Computed values

r2SCAN gives Y2Sc3Ni3 (space group P-3m1) a net magnetization of 0.0 Bohr magnetons per atom.
r²SCAN with HSE06 band edges gives S vacancy in Ba2LaAg5S6 (space group C2/m) (site 4i at 0.41 0 0.26, in the growth that favours it most) (remark: further charges may be stable; From another starting structure this defect rearranged the whole cell, so a lower form exists, its energies are upper limits, and its levels may be wrong) a defect formation energy E^f for a mid-gap Fermi level of 2.06 eV.
r²SCAN+U+rVV10 predicts that Rb2CaMnBr6 (space group R-3) has a NN Mn–Br separation of 2.68 Å, a NN Ca–Br separation of 2.84 Å and a NN Rb–Br separation of 3.44 Å.
r²SCAN+U predicts that CuCr2O4H (space group P-6m2) has a Vzz at the Cu nucleus of -8.03 ×10²¹ V/m², a Cu quadrupolar asymmetry parameter ηQ of 0.00, a Cu quadrupolar coupling constant CQ (absolute value) of 42.7 MHz, a max. NQR freq. (Cu) of 21.4 MHz, a Vzz at the Cr nucleus of 1.43 ×10²¹ V/m² and a Cr quadrupolar asymmetry parameter ηQ of 0.32.
Experiment gives Mg2GeO4 (Fd-3m) a highest zone-centre phonon of 777 cm⁻¹ (powder, Raman). PET-OMat-S (machine-learned potential) predicts that Mg2GeO4 (space group Imma) (remark: without LO-TO splitting) has a highest optical phonon frequency at Γ of 751 cm⁻¹.
r2SCAN predicts that Ti2Pd3Cu3 (space group R32) has an imaginary part of the interband dielectric function at 0.5 eV of 18, an imaginary part of the interband dielectric function at 0.75 eV of 2.2, an imaginary part of the interband dielectric function at 1 eV of 9.8, an imaginary part of the interband dielectric function at 1.25 eV of 23, an imaginary part of the interband dielectric function at 1.5 eV of 32 and an imaginary part of the interband dielectric function at 2 eV of 24.
PBEsol predicts that MgNb2S6 (space group C2/m) has a min. optical phonon freq. at Γ (imag. as negative) of 63.83 cm⁻¹.
ωB97X gives KYbBr3 (space group Pm-3m) (+1.5% biaxial strain in the (111) plane) (remark: 4f levels left out) a calculated VBM–CBM gap of 9.3 eV.
r²SCAN+rVV10 gives Ca5GeBr12 (space group C2/m) a 4s orbital population per Ge atom (occupied states) of 2.0, an occupied Ge 4s band centre relative to the VBM of -5.87 eV, a 4p orbital population per Ge atom (occupied states) of 1.6, a 4p orbital population per Br atom (occupied states) of 5.6 and an occupied Br 4p band centre relative to the VBM of -1.94 eV.
BEEF-vdW predicts that Sc2Te (space group I4/mmm) has a min. optical phonon freq. at Γ (imag. as negative) of 82.19 cm⁻¹.
AK13 gives half-Heusler TaIrGe a hole eff. mass (directional harmonic avg.) of 0.696 m0.
r2SCAN gives UCr6P4 (space group Pmmn) a 6d orbital population per U atom (occupied states) of 2.9, a 5f orbital population per U atom (occupied states) of 3.0, a band center ε_5f − EF of occupied U states of -0.79 eV, a 3d orbital population per Cr atom (occupied states) of 5.1, a band center ε_3d − EF of occupied Cr states of -2.36 eV and a 3p orbital population per P atom (occupied states) of 3.7.
r²SCAN with the gap of HSE06, with independent particles predicts that ordered Sr0.5Ca0.5SnO3 (space group Pmc2_1) has a maximum principal long-wavelength index of refraction of 1.93 and a Wemple–DiDomenico oscillator energy of 9.6 eV.
r2SCAN gives Rb2Li3GaS4 (space group Ibam) a calculated VBM–CBM gap of 3.7 eV.
r2SCAN gives ordered Mg0.6Zn0.4S0.2Se0.8 (space group C2) an atomic volume of 24 Å^3/atom.
HSE06 gives ordered Mg0.5Hg0.5F3 (space group R-3) a largest sphere-integrated Hg moment magnitude of 0.63 μB and a largest sphere-integrated F moment magnitude of 0.23 μB.
r2SCAN predicts that a (010)-oriented surface of La3CS2 (space group Fddd) has a work function Φ of 2.2 eV.
r²SCAN+rVV10 gives a Bi2Se3(0001) [R-3m]/PtS(100) [P4_2/mmc] stack a work of separation per unit area of 0.80 J m⁻² and a shortest distance across the interface of 2.59 Å.
HSE06 predicts that Ca3Mg9Al8Si12O48 (space group C2) has a calculated VBM–CBM gap of 7.1 eV.
r²SCAN+rVV10 gives P21 HfZrO4(10-2) on P4/mmm TiAl(101) (remark: this method missed its lab check) a film's out-of-plane static permittivity of 20.8.
PET-OMat-S (machine-learned potential) gives MnFe5Al6 (space group P4/mmm) (+1.12% shear strain between [110] and [001]) a strain energy Es of 0.625 meV per atom and a shear stress τ of 1.474 GPa.
HSE06 predicts that CsZnCrCl6 (space group P312) has a calculated lowest direct bandgap of 4.29 eV.
r2SCAN predicts that the (001) surface of Eu2Cu(SO4)2(TeO3)2 (space group P-1) (ending in half a plane of Cu over O) has a perpendicular relaxation of the outermost copper atoms away from the slab's central plane of -0.44 Å.
r2SCAN predicts that Pr3Pt4 (space group R-3) has a real relative permittivity (n² − k²) at 633 nm of 1.5 and an imaginary permittivity ε″ at 633 nm of 23.